DFT results

As measured, Ga2Au (Fm-3m) has a volume of 18.57 Å³/atom (diffraction). With RPBE+D3, we obtain for Ga<sub>2</sub>Au (Fm-3m) a V/N of 19.4 Å³/atom.
Experiment gives SiO2 (amorphous, fused silica) a band gap of 9.0 eV (298 K). With r2SCAN, we obtain for β-cristobalite SiO<sub>2</sub> (I-42d) a calculated bandgap of 6.53 eV.
Calculations on SnICl (Pnma) with r2SCAN+rVV10 yield a V/N of 30.4 Å³/atom.
Calculations on Ru<sub>2</sub>MoSc (Fm-3m) with r2SCAN yield a room-temperature resistivity of 60.1 uOhm cm.
Calculations on β-quartz BeF<sub>2</sub> with PBEsol yield a lowest zone-centre optic mode frequency (negative when imaginary) of -43.70 cm⁻¹.
Measurements on the (110) surface of InP (F-43m) find a surface energy of 0.86 J/m² (single crystal, (110) face, indentation bend fracture). Calculations on InP (110) (d<sub>slab</sub> = 4.2 Å) with PBEsol (remark: doubtful: it includes the strain energy of another functional's geometry) yield a specific surface energy of 0.56 J m⁻².
Calculations on In<sub>3</sub>BN<sub>4</sub> (P-43m) with PET-OMAD-S (machine-learned potential) yield a bulk modulus B of 170 GPa.
Calculations on VSCl (I4<sub>1</sub>md) with r2SCAN yield a largest atomic magnetic moment of 1.75 μB, a spontaneous magnetization of 0.39 T and an energy advantage of parallel spin alignment over the best alternative arrangement of 10 meV per magnetic atom.
With optB88-vdW, we obtain for WSiC<sub>2</sub> (P3m1) (lattice parameters set to WAlC<sub>2</sub> values) a calculated bandgap of 0.00 eV.
Calculations on Sr2ScSbO6 (P21/c) with r2SCAN yield a shear modulus G of 88 GPa and an E-modulus of 224 GPa.
With r2SCAN+rVV10, we obtain for AgSr<sub>2</sub>O<sub>2</sub>I<sub>2</sub> (I4/mmm) a magnetization M of 0.00 μB/atom.
Calculations on BiPd<sub>4</sub>Sb<sub>12</sub> (P1) with r2SCAN yield a shear modulus G of 16 GPa and an E-modulus of 44 GPa.
Calculations on Bi<sub>2</sub>Pb<sub>5</sub>O<sub>4</sub>F<sub>8</sub> (Imm2) with r2SCAN+rVV10 yield a magnetization M of 0.00 μB/atom.
With r2SCAN, from the Fermi surface, we obtain for NiTh<sub>2</sub>C<sub>2</sub> (I4/mmm) an average plasma frequency of 2.41 eV.
Experiment gives SrH2 (α, PbCl2 type, Pnma) a formation enthalpy of -177 kJ/mol (298 K). Calculations on SrH2 (P42/mnm) with HSE06 yield a heat of formation of -0.47 eV atom⁻¹.
With GW (G₀W₀@PBEsol), we obtain for ScYGaN3 (P3m1) a calculated bandgap of 1.60 eV.
Measurements on TlTaS3 (Pnma) find an optical gap of 0.78 eV (at an unstated temperature). With HSE06, we obtain for TlTaS3 (Pnma) a calculated minimum direct band gap of 0.94 eV.
When CoCsO2 (Cmce) is measured, the ordered moment is 2.628 μB (for Co, 300 K, neutron powder diffraction). Calculations on CoCsO<sub>2</sub> (Cc) with r2SCAN+U yield a largest atomic magnetic moment of 2.69 μB, a spontaneous magnetization of 0.00 T and an energy advantage of parallel spin alignment over the best alternative arrangement of -271 meV per magnetic atom.
Calculations on Ti<sub>6</sub>SbTe (Pm-3) with PET-OMAD, quasi-harmonic to first order (on a structure that the potential relaxed and DFT didn't) yield a MLIP-predicted CLTE at T = 300 K, averaged over the three axes of 12.0 ppm/K, a mean linear thermal expansion coefficient from 300 to 1000 K predicted by a machine-learning potential of 12.5 ppm/K, a mean Grüneisen constant at 300 K using a machine-learned force field of 1.76, an axial thermal expansivity along a at T = 300 K using a machine-learned force field of 12.0 ppm/K, an α<sub>b</sub> (300 K, MLIP) of 12.0 ppm/K and an axial thermal expansivity (1/c)(dc/dT) at 300 K from an ML potential of 12.0 ppm/K.
Calculations on Sc<sub>2</sub>PC<sub>2</sub> (I4/mmm) with PET-OMAD-S (machine-learned potential) yield a G<sub>Hill</sub> of 67.33 GPa, a modulus of elasticity (Hill average) of 175.3 GPa, a C11 of 217.5 GPa, a C12 of 161.5 GPa, a C13 of 32.30 GPa and a C33 of 447.5 GPa.
With r2SCAN+rVV10, we obtain for AcLuCl<sub>6</sub> (Pmma) a density of 5.07 g/cm³ and a cohesive energy of 4.74 eV atom⁻¹.
With PBEsol, we obtain for ScVIr5P2 (P4/mmm) a V/N of 14.2 Å³/atom.
Calculations on Li5Ca3C6N3(CN2) (Cm) with r2SCAN yield a density of 2.11 g/cm³ and a cohesive energy of 5.15 eV atom⁻¹.
With r2SCAN, we obtain for GaNaSi<sub>2</sub>O<sub>6</sub> (P2) (non-spin-polarized) a heat of formation of -2.64 eV atom⁻¹.